Calculated properties

## Cd2Sc3InO8 (No. 166), -3.6% biaxial strain parallel to (0001)
r2SCAN+D3(BJ) results
static dielectric constant: 13

## C13H18ClNO2 (No. 2)
HSE results
calculated least direct gap: 3.93 eV
calculated band gap with spin-orbit coupling: 3.83 eV

## Hf2TiAuN (No. 123)
r²SCAN results
reflectance (450 nm): 51 %
reflectance (550 nm): 50 %
reflectance (633 nm): 52 %
reflectance (650 nm): 53 %

## antimonselite (antimony selenide), P_Sb, 4c site at fractional coordinates (0.03, 0.25, 0.17), growth optimized for forming this defect
r2SCAN+rVV10 with HSE06 band edges results
remark: further charges may be stable
formation energy with Fermi level in mid gap: 0.37 eV

## Ca2Ni2Si (No. 15)
r²SCAN results
electrons per atom (filled shells, Ni 3d): 9.0
band centre from the Fermi level (filled shells, Ni 3d): -1.87 eV
electrons per atom (filled shells, Si 3p): 3.6
band centre from the Fermi level (filled shells, Si 3p): -3.13 eV

## Pt3Rh2Se10 (C2/m)
r2SCAN+rVV10 results
bulk modulus: 67 GPa

## I4/mmm NbPd3(001) on I4/mmm Nd2O2Te(102)
r2SCAN+rVV10 with HSE06 band edges results
remark: this method failed a lab check: a barrier's change between two metals on one substrate; 4f levels left out
electron barrier: 0.88 eV
hole barrier: 1.29 eV

## cesium hexafluoroniobate (No. 148), electrons as charge carriers
r2SCAN + spin-orbit coupling results
remark: The electrons are so heavy that they may hop rather than move in bands, which the calculation assumes
Seebeck coefficient at 300 K (doping 1e+18 per cm³): -832 μV/K
Seebeck coefficient at 300 K (doping 1e+19 per cm³): -633 μV/K
Seebeck coefficient at 300 K (doping 1e+20 per cm³): -435 μV/K
Seebeck coefficient at 300 K (doping 1e+21 per cm³): -235 μV/K

## WCr3Ir4 (No. 139)
r²SCAN results
elastic constant (C11): 354 GPa
elastic constant (C12): 149 GPa
elastic constant (C13): 189 GPa
elastic constant (C33): 411 GPa
elastic constant (C44): 195 GPa
elastic constant (C66): 198 GPa

## orthorhombic-I hafnium oxide
AK13 results
calculated band gap: 5.2 eV
observed: HfO2 (phase not stated): band gap = 5.5 eV

## Sr2WAgO6 (No. 12), [001] axis strained uniaxially by +2.4%
AM05 results
calculated band gap: 0.0 eV

## Sr3Mo2N6 (Imm2), at 300 K
r²SCAN results
cubic forces at classical thermal displacements percent of harmonic: 14
four phonon percent of heat carrying phonons scattering: 5
tunnelling percent of conductivity: 4

## WPd2Ag (No. 123), +1.5% biaxial strain parallel to (001)
MACE-MPA-0 (machine-learned potential) results
lowest optical phonon at the zone centre (negative if imaginary): 80.07 cm⁻¹

## Ba4Fe2PtO10 (No. 64)
r2SCAN+U results
nearest neighbours (Fe–O): 1.81 Å
nearest neighbours (Pt–O): 2.01 Å
nearest neighbours (Ba–O): 2.62 Å

## magnesium (0001) (P6_3/mmc)/hafnium diselenide (0001) (P-3m1) interface
r2SCAN+rVV10 results
remark: this method failed a lab check: work of separation
work of separation: 0.528 J/m²

## Ti5P3O (No. 193)
r²SCAN results
colour CIELAB (L*): 79
colour CIELAB (a*): 2
colour CIELAB (b*): 11
colour CIELAB (C*): 11

## ScGaO3 (No. 12), temperature: 300
HSE results
lattice thermal conductivity along c at 300 K by the Boltzmann equation in HSE06: 19.14 W/(m K)

## amorphous Ti57Ga37Ta6 oxide
r²SCAN results
remark: a learned potential made the glass
static dielectric constant: 21.437

## Ag2SnTeSe2 (No. 36), V_Sn
r2SCAN+rVV10 with HSE06 band edges results
transition level above valence band (0/-1): 0.68 eV
transition level below conduction band (0/-1): 0.06 eV

## C-type yttrium oxide, In_Y (site 1 of 2), 1 in every 16 substituted
HSE results
remark: doubtful: it includes the strain energy of another functional's geometry
substitution energy: 5.5 eV

## LaY2Au2Zn (I4mm)
r²SCAN results
density: 8.883 g/cm³
mean distance to the nearest neighbour: 3.113 Å
lattice constant a: 5.168 Å
lattice constant c: 21.72 Å
mean distance from Y to its 8 nearest neighbours: 3.135 Å
mean distance from La to its 8 nearest neighbours: 3.199 Å

## TaV6Mo5 (No. 65)
r²SCAN results
formation energy: -0.1 eV/atom

## Sn4CdSTe4 (No. 160), lattice fixed to that of Pb4CdSTe4
GGA-PBEsol results
calculated band gap: 0.0 eV

## Li2Pb3Se4 (No. 12)
r2SCAN+rVV10 results
electron mass (along b): 0.20 m_e
electron mass (at 13° from c): 0.22 m_e
electron mass (at 13° from the normal to the bc plane): 0.34 m_e

## RuO2 (P42/mnm)
r²SCAN results
lattice constant a: 4.483 Å
lattice constant c: 3.113 Å
density: 7.064 g/cm³
mean distance to the nearest neighbour: 1.936 Å
mean distance from Ru to its 6 nearest neighbours: 1.970 Å
observed: a = 4.51, c = 3.11 Å (tetragonal), density = 6970 kg/m³ (tetragonal, 298 K)

## Cr3Sb(PO4)4 (No. 6)
r2SCAN+U results
mean Bader basin volume (Cr): 8.2 Å³
mean Bader basin volume (Sb): 14.9 Å³
mean Bader basin volume (P): 2.8 Å³
mean Bader basin volume (O): 14.1 Å³

## Rb2PtS2 (001) (Immm)/calcium metaantimonate (10-12) (P-31m) stack
r2SCAN+rVV10 with HSE06 band edges results
valence offset (film less substrate): 3.44 eV
conduction offset (film less substrate): 1.05 eV

## LiGdSe2 (I41/amd)
HSE results
calculated least direct gap: 2.43 eV

## CrFe7 (No. 139)
r²SCAN results
mean Bader basin volume (Cr): 11.1 Å³
mean Bader basin volume (Fe): 11.8 Å³

## strontium orthoplumbate (No. 64)
DFT-LDA results
remark: doubtful: it includes the strain energy of another functional's geometry
formation energy: -2.3 eV/atom
observed: Sr2PbO4 (Pbam): formation enthalpy = -1565 kJ/mol (powder, 298.15 K, isoperibol solution calorimetry in 6M HCl)

## Hf6PtSn2 (No. 189)
r²SCAN results
mean Bader charge (Hf): 1.02 e
mean Bader charge (Pt): -2.67 e
mean Bader charge (Sn): -1.73 e

## orthorhombic beryllium silicon nitride (No. 33), Sn_Si, 1 in every 8 substituted
PET-OMat-S (machine-learned potential) results
substitution energy: 4.4 eV